HfRuTiN3 in Imm2 was studied in SevenNet-0 (machine-learned potential), where its min. optical phonon freq. at Γ (imag. as negative) equals 72.57 cm^-1.
zircon-type yttrium arsenate in I41/amd was studied in PBE, where its min. optical phonon freq. at Γ (imag. as negative) equals 91.65 cm^-1.
In experiments on unstrained ZrN (Fm-3m), the electron–phonon coupling constant is 0.67. In experiments on unstrained ZrN (cubic (A1), Fm-3m), the resistivity is 13.6 μΩ cm. In experiments on unstrained ZrN (fcc, Fm-3m), the resistivity is 21 μΩ cm. Within PBEsol, rocksalt zirconium nitride in Fm-3m (ε_biax = -1.5% in the (001) plane) is found to have a min. optical phonon freq. at Γ (imag. as negative) of 486.3 cm^-1, a phonon-limited basal-plane resistivity at 300 K of 9.552 μΩ cm, a ρph(300 K) along c of 11.89 μΩ cm, a λ of 0.664 and an electronic MFP λe (T = 300 K) of 6.596 nm.
Within PET-OMat-S (machine-learned potential), GaAlN2 in P3m1 (-1.5% uniaxial strain along [0001]) is found to have a min. optical phonon freq. at Γ (imag. as negative) of 184.1 cm^-1.
Within r2SCAN, AlGa3SbP3 in R3m is found to have a min. optical phonon freq. at Γ (imag. as negative) of 85.90 cm^-1.
Ca2Cd3As3 in P4mm was studied in SevenNet-0 (machine-learned potential) (remark: doubtful: it relaxed to a cell whose proportions differ from the given one's by over 8%), where its min. optical phonon freq. at Γ (imag. as negative) equals -118.0 cm^-1.
Tl2LiInCl6 in P-3m1 was studied in MACE-MPA-0 (machine-learned potential), where its min. optical phonon freq. at Γ (imag. as negative) equals -40.52 cm^-1.
When unstrained SiC (2H, P63mc) is measured, the refractive index is 2.6686 (at 500 nm). When unstrained SiC (P63mc) is measured, the electronic permittivity is 6.84 (along c, long-wavelength limit of Cauchy fit to measured indices). When unstrained SiC (hexagonal (synthetic moissanite), P63mc) is measured, the size of the birefringence is 0.043 (single crystal, at 589 nm). Within PBEsol, 2H-silicon carbide (+3% biaxial (0001) strain at constant perpendicular cell length) is found to have a min. optical phonon freq. at Γ (imag. as negative) of 254.3 cm^-1, an orientationally averaged electronic relative permittivity εr,∞ of 7.268, an isotropically averaged refractive index n(λ → ∞) of 2.696 and a Δn (ne − no) of 0.027.